{"formula": "cerium sesquioxide (Ce₂O₃)", "sg": "No. 206", "xc": "DFT-HSE06", "calculated least direct gap [eV]": 2.40, "lab value": "Ce2O3 (P-3m1): band gap = 2.4 eV"}
{"formula": "TiVW", "sg": "No. 156", "xc": "DFT-r2SCAN", "log moment slope with log volume": 4.66, "hydrostatic bulk modulus [GPa]": 174}
{"formula": "cubic CoAl(111) on a trigonal SrMg₂Bi₂(0001) substrate", "xc": "r2SCAN+rVV10", "remark": "this method failed a lab check: work of separation", "work of separation [J/m²]": 2.53}
{"formula": "YZnZr₂", "sg": "No. 99", "xc": "DFT-r2SCAN", "site moments (Y) [μB]": 0.15}
{"formula": "Ca2MnPt3Ga4", "sg": "P-4m2", "xc": "DFT-r2SCAN", "nearest neighbours (Pt–Ga) [Å]": 2.50, "nearest neighbours (Mn–Ga) [Å]": 2.57, "nearest neighbours (Ca–Ga) [Å]": 3.17}
{"formula": "cubic zinc(II) selenide", "case": "Li_Zn–N_Se", "xc": "DFT-HSE06", "transition level above valence band (-1/-2) [eV]": 1.00, "transition level below conduction band (-1/-2) [eV]": 1.42}
{"formula": "Ge₂Li₂MgO₂₄Sc₄Si₆", "sg": "No. 2", "xc": "DFT-r2SCAN", "density [g/cm³]": 3.24, "energy above competing phases [meV/atom]": 39, "cohesive energy [eV/atom]": 6.20}
{"formula": "C4H10N16O8", "sg": "P-1", "xc": "r2SCAN+rVV10", "bulk over shear modulus": 2.62, "longitudinal sound speed [km/s]": 4.21, "transverse sound speed [km/s]": 2.11, "mean sound speed [km/s]": 2.37, "Debye temperature [K]": 337, "minimum lattice thermal conductivity [W/(m K)]": 1.1}
{"formula": "barium magnesium carbonate (BaMg(CO₃)₂)", "sg": "No. 148", "case": "point defect Li_Mg", "xc": "r2SCAN with HSE06 band edges", "remark": "further charges may be stable", "unpaired electrons (charge 0)": 1, "unpaired electrons (charge -1)": 0.00}
{"formula": "O₆PdScTe", "sg": "No. 102", "xc": "DFT-r2SCAN", "mean Bader basin volume (Pd) [Å³]": 12.5, "mean Bader basin volume (Sc) [Å³]": 8.3, "mean Bader basin volume (Te) [Å³]": 8.7, "mean Bader basin volume (O) [Å³]": 12.6}
{"formula": "CrO₈P₂Sr", "sg": "No. 12", "xc": "r2SCAN+U", "remark": "has imaginary modes; may be too low, without LO-TO splitting", "highest phonon frequency [cm-1]": 1174}
{"formula": "KTaO₃/Ba₀.₅Sr₀.₅Sn₀.₅Ti₀.₅O₃ interface on KTaO₃(001)", "xc": "a dielectric-dependent hybrid + spin-orbit coupling", "remark": "this method failed a lab check: barrier for electrons", "electron barrier from the first layer into the second [eV]": 1.375}
{"formula": "BiErPt", "sg": "No. 216", "case": "(001)-plane biaxial strain: +2%, cell clamped out of plane", "xc": "DFT-HSE06", "calculated band gap [eV]": 0.00}
{"formula": "CsFe2F6", "sg": "Pnma", "xc": "r2SCAN+U", "largest spin moment within a sphere [μB]": 4.06, "mean spin splitting in the top 1 eV of filled states [eV]": 0.000, "mean spin splitting in the bottom 1 eV of empty states [eV]": 0.001, "best other order less best altermagnet [meV per magnetic atom]": 0.1}
{"formula": "CaMg₂S₃", "sg": "No. 164", "xc": "DFT-r2SCAN", "isochoric specific heat at 298 K [J/(g K)]": 0.735}
{"formula": "Fe₂MnSn", "sg": "No. 123", "xc": "AM05+SOC", "magnetic moment [μB per atom]": 0.32, "lab value": "Fe2MnSn (P63/mmc): saturation moment per atom = 1.468 μB (polycrystal, 10 K)"}